DFT results

r2SCAN run on Pd2Sb2S5 (space group P-3m1) finished: calculated E_gap = 0.0 eV
LDA (VWN) run on zinc-blende boron monophosphide (space group F-43m) finished: calculated E_gap = 1.2 eV; vs lab value: band gap 2.0 eV (zinc blende)
r2SCAN run on Ti6Al2CO (space group Fm-3m) finished: calculated E_gap = 0.0 eV
GW (G0W0@PBEsol) run on Mg2SrN2 (space group P-3m1), +1.6% equibiaxial strain in (0001) finished: calculated E_gap = 2.7 eV
PBE0@PBE run on lithium iodide (space group Fm-3m) finished: calculated E_gap = 6.0 eV; vs lab value: band gap 6.4 eV
HSE06 run on BiSbTe3, 2D slab, in-plane strain: +4.5%, biaxial finished: calculated E_gap = 0.8 eV
HSE06@PBE run on CdSnTe2 (space group P-4m2) finished: calculated E_gap = 0.6 eV
r2SCAN run on Cr3V3BP2 (space group P-62m), NSP calculation finished: calculated E_gap = 0.0 eV
WC run on α-Ta2C (space group P-3m1), -3.6% biaxial strain in the (0001) plane, other dimensions held finished: calculated E_gap = 0.0 eV; vs lab value: unstrained Ta2C (P-3m1): band gap 0 eV (a metal, no gap)
HSE06 run on Na3VO3S (space group R3c) finished: calculated E_gap = 4.4 eV
PBE0@PBE run on rock-salt lithium chloride (space group Fm-3m) finished: calculated E_gap = 8.6 eV; vs lab value: band gap 9.4 eV
r2SCANh run on CuPN2 (space group R-3m) finished: calculated E_gap = 1.5 eV
HSE06@PBE run on WIn6O12 (space group R-3) finished: calculated E_gap = 3.6 eV
HSE06 run on Ga5CuTe8 (space group P-42m) finished: calculated E_gap = 1.0 eV
r2SCAN run on silver hexachloroplatinate(IV) (space group Fm-3m), constrained to the K2PtCl6 lattice finished: calculated E_gap = 1.9 eV
PBE run on LiNiFeF6 (space group Cm) finished: calculated E_gap = 0.5 eV